B2S2O9 (C2) was studied in r2SCAN and r2SCAN+rVV10 (remark: signs depend on the cell's orientation), where its Pockels coefficient r63 equals -0.26 pm/V and its Pockels coefficient r52 equals -0.26 pm/V. Within PET-OMat-S (machine-learned potential), a neutral Ni vacancy (12-fold site) in VNi5In (P4/mmm) (28-atom cell, from the pure elements) is found to have a formation energy of 1.88 eV. In2 O6 Sn1 Zn1 (R3, No. 146) was studied in r2SCAN, where its low-frequency dielectric constant equals 13.3. Cs2 K1 Sb2 Sc1 (Ibam, No. 72) was studied in r2SCAN+rVV10, where its EFG tensor eigenvalue V_zz for Sb equals 5.62 ×10²¹ V/m², its antimony electric field gradient (EFG) asymmetry parameter equals 0.33, its absolute value of the nuclear quadrupole coupling constant of antimony equals 73.8 MHz and its highest NQR transition frequency for Sb equals 21.7 MHz. Zr2Ir (I4/mcm) was studied in PBEsol with spin–orbit coupling, where its Drude plasma frequency equals 3.1 eV, its square root of the mean-square Fermi velocity equals 0.23 ×10⁶ m/s, its D(E_F) including both spins equals 1.34 per eV per atom, its electron-phonon interaction constant λ_el-ph equals 1.64, its electron–phonon transport coupling constant λ_tr equals 1.64 and its λ_tr-weighted median phonon energy equals 9.9 meV. Experiment gives Zr2Ir (I4/mcm) an electron–phonon coupling constant of 0.83 (tetragonal CuAl2 type, by McMillan's formula, specific heat and Tc). Si on P's site in SrGe2P2 (P42mc) (in the growth that favours it most) was studied in r2SCAN with HSE06 band edges, where its ΔH_f (E_F = E_VBM + E_g/2) equals 1.91 eV. Within r2SCAN, Fe76B14Nb10 metallic glass (remark: a learned potential made the glass) is found to have a harmonic specific heat at 100 K of 0.227 kJ/(kg K), a harmonic specific heat at 150 K of 0.313 kJ/(kg K), a harmonic specific heat at 200 K of 0.363 kJ/(kg K), a harmonic specific heat at 250 K of 0.392 kJ/(kg K), a harmonic specific heat at 300 K of 0.411 kJ/(kg K) and a harmonic specific heat at 400 K of 0.433 kJ/(kg K). Within r2SCAN, a-Al0.58B0.42O0.913N0.391 (remark: a learned potential made the glass) is found to have a static relative permittivity of 7.463. Within r2SCAN+rVV10, the (10-2) surface of Cs2AsTe3 (P21/c) is found to have a surface energy per unit area of 0.27 J m⁻². Within r2SCAN, Au2 Gd1 Si2 (I4/mmm, No. 139) is found to have a Drude plasma energy ħΩ_p of 4.40 eV, a root mean square (RMS) electron velocity on the Fermi surface of 7.53 ×10⁵ m/s, a ρ_0λ product of 20.4 ×10⁻¹⁶ Ω m², a smallest principal plasma frequency of 4.16 eV, a largest intraband plasma frequency of 4.51 eV and a ρ_0λ along the best axis of 20.1 ×10⁻¹⁶ Ω m². Within r2SCAN+rVV10 shifted to the HSE06 gap, Cs2 S4 Ti1 Zn1 (Fddd, No. 70) is found to have a n(0) of 2.05, an ε_∞ of 4.18, a refractive index at 589 nm of 2.14, a long-wavelength birefringence of 0.123, a 589 nm birefringence of 0.152 and a V_d of 15. Within PBEsol with spin–orbit coupling, Ta5Mo4Mn (P4/mmm) is found to have an energy of the highest-frequency phonon mode of 34 meV. Mn3 S2 Te2 Zn1 (Pm, No. 6) was studied in BLYP+U, where its magnetic moment equals 0.00 Bohr magnetons per atom. Within r2SCAN, ScRu5Al4 (P4/mmm) is found to have an average partial charge on scandium by Bader partitioning of 1.47 e, an average partial charge on ruthenium by Bader partitioning of -1.90 e and an average partial charge on aluminum by Bader partitioning of 2.01 e. Tl3Ce2YSe6 (C2/m) was studied in r2SCAN+rVV10, where its magnetic moment equals 0.17 Bohr magnetons per atom. Within r2SCAN with HSE06 band edges, manganese incorporated on the magnesium sublattice (Mn_Mg) in orthorhombic MgSiO3 perovskite is found to have a ZPL energy for electron capture by the +1 charge state of 5.17 eV, a relaxation energy for electron capture in charge state +1 of 1.68 eV, an average phonon energy for electron capture in charge state +1 of 77 meV, a lower bound to the Huang-Rhys S factor for electron capture at a centre in charge state +1 of 21.9, a classical barrier for nonradiative electron capture in the +1 charge state of 1.81 eV and a luminescence peak if a centre of charge +1 captures an electron radiatively of 3.49 eV.